First-principles data

At the r2SCAN level, yttrium nickel boride (Y₂Ni₆B) (space group Fm3̄m, cubic) shows an interband part of Im ε(ω) at a photon energy of 0.5 eV of 76, an interband part of Im ε(ω) at a photon energy of 0.75 eV of 54, an interband part of Im ε(ω) at a photon energy of 1 eV of 38, an interband part of Im ε(ω) at a photon energy of 1.25 eV of 24, an interband part of Im ε(ω) at a photon energy of 1.5 eV of 28 and an interband part of Im ε(ω) at a photon energy of 2 eV of 24.

According to HSE06, calcium nickel nitride (CaNiN) (space group P4₂/mmc, tetragonal) has a volume per atom of 15 Å3/atom. When CaNiN (P42/mmc) is measured, the volume is 14.98 Å³/atom (diffraction).

According to HSE06, copper calcium aluminum selenide (CuCaAlSe₃) (space group Cm, monoclinic) has a density of 3.943 g cm⁻³, an average nearest-neighbour interatomic distance of 2.463 Å, a lattice parameter a of 13.83 Å, a lattice constant b of 4.110 Å, a c-axis lattice parameter of 6.001 Å and a lattice angle β of the conventional cell of 114.8 °.

According to HSE06, m-HfO₂ has a volume per atom of 12 Å3/atom. When HfO2 (P21/c) is measured, the volume is 11.53 Å³/atom (diffraction).

At the RPBE level, a (211) slab of indium telluride (In₃Te) (space group Imma, orthorhombic) shows a work function of 3.6 eV.

According to r2SCAN, ordered ZnSe₀.₂₅S₀.₇₅ (space group P4̄3m, cubic) has an ω_max of 331 1/cm, a highest zone-centre LO frequency of 331 1/cm, an average phonon frequency of 198 1/cm, a Debye temperature θ_D from the average phonon frequency of 380 K, a largest phonon band gap of 40 1/cm and a vibrational energy at 0 K of 36.8 meV atom⁻¹.

According to r²SCAN with HSE06 band edges, B vacancy in CuBS2 (space group I-42d) has a N_unpaired (q = +1) of 0.00, a N_unpaired (q = 0) of 1, a N_unpaired (q = -1) of 0.00, a N_unpaired (q = -2) of 1 and a N_unpaired (q = -3) of 0.00.

According to r²SCAN with HSE06 band edges, W on Nb's site in InNbO4 (space group C2/m) (remark: further charges may be stable) has a zero-phonon line for hole capture in charge state 0 of 3.98 eV, a Franck–Condon relaxation energy on hole trapping by the 0 charge state of 0.85 eV, an average phonon energy for hole capture in charge state 0 of 83 meV and a luminescence peak if a centre of charge 0 captures a hole radiatively of 3.13 eV.

According to PET-OMat-S (machine-learned potential), Au₂HgSiS₄ (space group I4̄2m, tetragonal) has a frequency of the lowest Γ-point optical mode (negative values denote imaginary frequencies) of -28.19 1/cm.

At the HSE06 level, SrMg₂Sb₂O₈ (space group R3̄, rhombohedral) (biaxial ε_∥ = +0.75%, (0001) plane) shows a theoretical E_g of 3.7 eV.

According to r2SCAN, barium copper silicide (BaCu₂Si₂) (space group Cmcm, orthorhombic) has an interband part of Im ε(ω) at a photon energy of 3 eV of 10 and an interband part of Im ε(ω) at a photon energy of 5 eV of 6.0.

According to LDA, Ba3SrNb2O9 (space group P-3m1) (+2.4% biaxial strain in the (0001) plane) has a theoretical E_g (direct) of 2.793 eV.

At the r²SCAN+D4 level, a (001) slab of C₂F₆ (space group C2/m, monoclinic) shows a γ_surf of 0.1 J/m².

According to r2SCAN, Ag₂AlBO₄ (space group I4̄, tetragonal) has a rate of change of the band gap with pressure of 8.2 meV/GPa, a theoretical derivative of the band gap with respect to ln V of -1.30 eV, a theoretical a_V (lowest direct gap) of -1.30 eV and a hydrostatic bulk modulus of 159 GPa.

At the r2SCAN level, Ag₂SbPS₄ (space group Cm, monoclinic) shows an electron effective mass along b of 0.77 m_e, an effective electron mass at 11° to the a direction of 1.6 m_e and an electron effective mass in a direction tilted 11 degrees from the perpendicular to the ab plane of 3.8 m_e.

According to EAM (force field), Ag9Cu (space group P4/m) has a Voigt–Reuss–Hill shear modulus of 29.56 GPa, a polycrystalline Young's modulus (Hill) of 81.18 GPa, a c11 of 139.2 GPa, a c12 of 85.17 GPa, a c13 of 96.65 GPa and a c33 of 124.9 GPa.